alpha-GeTe in R3m, +2% biaxial strain in the (0001) plane, other dimensions held | PBE0@PBE | calculated band gap: 1.42 eV; vs expt.: unstrained GeTe (R3m): optical gap 0.8 eV (crystalline, approximate absorption edge, probably Burstein-shifted above the true gap)
FeLiO₆Si₂ in No. 9 | r²SCAN+U | calculated band gap: 2.80 eV
B20 ruthenium monosilicide | HSE (remark: doubtful: the step to a band edge, which was taken from another method's bands, may not hold here) | calculated band gap: 0.61 eV; vs expt.: band gap 0.31 eV (activated resistivity)
TiSn2O4 in P42/mbc | DD-r²SCANH with spin-orbit coupling | calculated band gap: 2.13 eV; vs expt.: optical gap 1.5 eV (roughly, the onset of the photovoltage, at an unstated temperature, by surface photovoltage spectroscopy, on a powder)
F₅PbTl₃ in No. 129 | DD-r²SCANH with spin-orbit coupling | calculated band gap: 4.59 eV
orthorhombic lead(II) fluoride, (001) slab, 11.5 Å film | LDA | calculated band gap: 4.19 eV; vs expt.: bulk PbF2 (cubic, Fm-3m): band gap 5.0 eV
Cd₂SSe in No. 6 | SCAN | calculated band gap: 1.07 eV
orthorhombic sodium tantalum oxide in No. 62 | LDA | calculated band gap: 2.64 eV; vs expt.: band gap 3.91 eV
vacancy-ordered double perovskite Rb2HfBr6 in Fm-3m | DD-r²SCANH with spin-orbit coupling | calculated band gap: 5.48 eV
lithium metasilicate (Li₂SiO₃) in No. 36 | GW (G0W0 from r²SCAN) | calculated band gap: 8.93 eV
Ba₃S₄Zn in No. 36 | HSE | calculated band gap: 3.33 eV
nickel monosilicide (NiSi) in No. 62, on the lattice of PtSi | GGA-PBEsol | calculated band gap: 0.00 eV